Computed values

Task: estimate the r2SCAN meta-GGA result for Li₃GdSb₂ (P3̄m1, trigonal).
Answer: ab-plane hole mass 1.1 m_e and c-axis hole effective mass 0.14 m_e

Q: What does GW (G0W0@r2SCAN) give for AlN (Fm-3m)?
A: The calculated smallest direct gap is 8.00 eV, the quasiparticle weight at the valence band maximum is 0.82 and the quasiparticle residue at the bottom of the conduction band is 0.85.
Experimentally, AlN (F-43m) has a smallest direct gap of 5.93 eV (film, spectroscopic ellipsometry).

Q: What does r2SCAN with HSE06 band edges give for Nb at the Si position (NbSi) in Zn₂Si₂As₃P (C2, monoclinic) (defect formation energy minimized over growth conditions)?
A: The energy of formation for net charge +1 with the electron chemical potential at the VBM is 1.69 eV, the energy of formation for net charge 0 with the electron chemical potential at the VBM is 2.21 eV, the energy of formation for net charge -1 with the electron chemical potential at the VBM is 3.46 eV and the energy of formation for net charge -2 with the electron chemical potential at the VBM is 5.85 eV.

Q: What does r2SCAN+rVV10 give for C₁₁H₁₆Cl₂CuN₄ (P1̄, triclinic)?
A: The m_h* at 16° from [011̄] is 12 m_e and the effective hole mass along a direction tilted 12° from the normal to the b–c plane is 48 m_e.

Task: estimate the r2SCAN+rVV10 result for BaHgCdBr₆ (P312, trigonal).
Answer: calculated VBM–CBM gap 2.64 eV

Task: estimate the r2SCAN meta-GGA result for CaGaAlSe₂S₂ (P2₁, monoclinic) (biaxially strained by +1.6% in the (010) plane).
Answer: ε_s 9.7

Task: estimate the r2SCAN meta-GGA result for PrRu₂Al₁₀ (Cmcm, orthorhombic).
Answer: occupation n_5d per Pr atom 2.5, occupied Pr 5d band centre relative to E_F -2.62 eV, occupation n_4d per Ru atom 7.7, occupied Ru 4d band centre relative to E_F -2.66 eV, occupation n_3p per Al atom 2.1 and occupied Al 3p band centre relative to E_F -3.89 eV

Task: estimate the r2SCAN+rVV10 result for Pu(HPO₃)₂ (P3̄m1, trigonal).
Answer: magnitude of the spin contribution to the plutonium magnetic moment in the presence of SOC 3.38 μ_B

Task: estimate the r2SCAN+rVV10 shifted to the HSE06 gap result for silicon arsenide (Cmc2₁, orthorhombic).
Answer: long-wavelength refractive index 3.13, optical dielectric constant 9.79, n(589 nm) 3.53, zero-frequency electronic birefringence Δn(0) 0.216, birefringence (λ = 589 nm) 0.213 and photon energy at which the direct absorption coefficient reaches 1 μm⁻¹ 2.27 eV

Task: estimate the r2SCAN + spin-orbit coupling result for InSb₃S₆ (P2₁/m, monoclinic) (remark: The undoped crystal's own electrons and holes change the coefficient by 10 μV/K or more up to 10¹⁸ per cm³ at 900 K, and the second set's often at heavier doping and lower temperature too. Those values hang on the gap, and on giving electrons and holes the same relaxation time. r2SCAN usually makes a gap too narrow. HSE06 gives these bands a gap of 1.73 eV).
Answer: thermopower of the undoped material at 900 K assuming DOS-proportional scattering -675 μV K⁻¹

Task: estimate the GW (G0W0@r2SCAN) result for CaCd2As2 (P-3m1).
Answer: calculated smallest direct gap 0.977 eV

Task: estimate the r2SCAN+rVV10 result for MnIn₂SbSe₆ (C2/c, monoclinic).
Answer: magnitude of the spin contribution to the manganese magnetic moment in the presence of SOC 4.00 μ_B and net spin moment μ_S from a spin-orbit calculation 4.01 μB per formula unit

Q: What does r2SCAN meta-GGA give for BaAuSF (Cmme, orthorhombic)?
A: The shear modulus G is 19.9 GPa, the modulus of elasticity is 52.9 GPa, the Poisson ratio (ν) is 0.33, the mass density is 7.18 g/cm3, the B is 52.4 GPa and the universal elastic anisotropy index is 1.2.

Task: estimate the r2SCAN+U result for Ac₂FeSnO₆ (P2₁/c, monoclinic).
Answer: V/N 13.9 Å3/atom

Q: What does a search for surface states (r2SCAN) give for CuBe₂AlTe₃Se (P1, triclinic) (remark: may differ on a face or cut of like energy)?
A: The calculated total in-gap energy width of surface states is 0.56 eV, the calculated in-gap extent of occupied surface states above the bulk VBM is 0.00 eV and the calculated energy depth to which empty surface states extend into the bandgap is 0.56 eV.

Q: What does r2SCAN+rVV10 give for V (110)/Nb₂C (011̄2)?
A: The work of interfacial separation per unit area is 4.25 J/m2, the work of adhesion (capped at twice the metal surface energy) is 4.25 J/m2, the Young contact angle θ_Y is 63.0 deg and the metal–substrate distance is 1.68 Å.